Calculated properties

Compound; Symmetry; System; Theory; Computed minimum direct energy gap [eV]; observed
alpha-gallium nitride; -; -1.2% uniaxial strain parallel to [11-20]; evGW0@r2SCAN; 3.435; unstrained GaN (2H, P63mc): band gap = 3.39 eV (300 K)
CaZrN2 (calcium zirconium nitride); R-3m; P = 8 GPa; PBEsol; 0.874; -
Sr4TeSe3; R-3m; -; HSE06; 3.162; -
stannite Cu2HgGeS4; -; +3.38% [001]/[110] shear strain; r2SCAN; 0.280; unstrained Cu2HgGeS4 (high-temperature orthorhombic, Pmn21): band gap = 1.6 eV
HfZr2GeO8; Cmmm; -; PBEsol; 2.274; -
Na2SnTeO6; R3; +2% strain along the [0001] axis, no transverse cell relaxation; HSE06; 4.494; -
SnBrI; Pnma; -; DD-RSH-CAM; 3.259; -
strontium zinc oxide; Pnma; P = 4 GPa; DD-r2SCANH; 5.163; SrZnO2 (Pnma): band gap = 3.95 eV (nanostructure, optical absorption edge)
Mg3Sn4GeO8; Pm; P = 3 GPa; LDA; 0.738; -
BiAs2InSe2Te4; Pm; ε_biax = +1.5% in the (001) plane; HSE06; 0.651; -
Mg2ScAl3O8 (magnesium scandium aluminum oxide); Cm; -; DD-r2SCANH+SOC; 6.864; -
SiSn; P4122; -; HSE12s; 0.430; -